First-principles data

Formula  Symmetry  System  Functional  Result  expt.
barium calcium zinc telluride (BaCa3ZnTe5)  No. 8  -  HSE06 hybrid DFT  computed minimum direct band gap 2.183 eV; reciprocal of the direction-averaged inverse hole effective mass 0.390 m_e  -
SiCl3At  Pmn21  -  r2SCAN+D3(BJ)  computed minimum direct band gap 4.130 eV  -
SnGe3S4  No. 166  fixed SnGe3Se4 cell  r2SCAN meta-GGA  computed minimum direct band gap 0.221 eV  Ge0.75Sn0.25S (Pnma): smallest direct gap 1.43 eV (nanostructure, diffuse reflectance)
AgGaSeTe  I212121  on the lattice of AgInSeTe  r2SCANh  computed minimum direct band gap 0.976 eV  -
potassium calcium tin oxide (K2CaSnO4)  No. 10  -  DD-RSH-CAM  computed minimum direct band gap 5.245 eV  -
AlBF4  No. 121  fixed GaBF4 cell  HSE06 hybrid DFT  computed minimum direct band gap 5.034 eV  -
BaLaCuS3  Cmcm  -  DD-r2SCANH  computed minimum direct band gap 2.917 eV  -
AuAl2S3I  Cm  -  HSE06 hybrid DFT  computed minimum direct band gap 2.401 eV; reciprocal of the direction-averaged inverse hole effective mass 1.332 m_e  -
magnesium zinc sulfide (MgZn3S4)  No. 215  -  HSE06 hybrid DFT  computed minimum direct band gap 3.595 eV  Zn0.75Mg0.25S (alloy, P63mc): band gap 3.95 eV (film, 300 K, optical transmission)
C7H7BrN2S  No. 2  at p = 3 GPa  optPBE-vdW  computed minimum direct band gap 3.047 eV  -
As2SSe2  No. 166  at p = 4 GPa  HSE06+D3(BJ)  computed minimum direct band gap 0.389 eV  -
calcite-type magnesium carbonate  -  at p = 5 GPa  r2SCAN+D4  computed minimum direct band gap 6.295 eV  -
Pb4SSe3  No. 12  -  r2SCAN meta-GGA  computed minimum direct band gap 0.685 eV  -
NaMg4PAs2  P4/mmm  -  mBJ  computed minimum direct band gap 1.851 eV  -
HgGeO3  R-3c  -  MN12-SX  computed minimum direct band gap 1.511 eV; reciprocal of the direction-averaged inverse hole effective mass 2.114 m_e  -
potassium lutetium bromide (K3LuBr6)  No. 12  fixed K3LaBr6 cell  rev-vdW-DF2  computed minimum direct band gap 4.047 eV  -
In2GaAl2P5  I-4m2  -  GW (G₀W₀@HSE06)  computed minimum direct band gap 2.382 eV  -
wolframite-type scandium orthotantalate  -  uniaxial ε_[010] = -3%, ε⊥ = 0  AK13  computed minimum direct band gap 4.605 eV  -
InTaO3  C2/m  (110) surface, 12.5 Å film  HSE06 hybrid DFT  computed minimum direct band gap 2.515 eV  -
cesium potassium sodium telluride (CsKNa2Te2)  No. 99  -  HSE06 hybrid DFT  computed minimum direct band gap 2.715 eV  -
tetragonal double perovskite AuAgCs2Cl6  -  uniaxial ε_[001] = +2.4%, ε⊥ = 0  B3LYP  computed minimum direct band gap 1.654 eV  -
TiPt2S5Se  P3m1  +2% biaxial strain in the (0001) plane  M06-SX  computed minimum direct band gap 1.025 eV  -
montroydite (mercury monoxide)  No. 62  uniaxial ε_[010] = -2.4%, ε⊥ = 0  optB88-vdW  computed minimum direct band gap 1.407 eV  -
Sb4Se3  No. 62  -  r2SCAN+D3(BJ)  computed minimum direct band gap 1.438 eV  -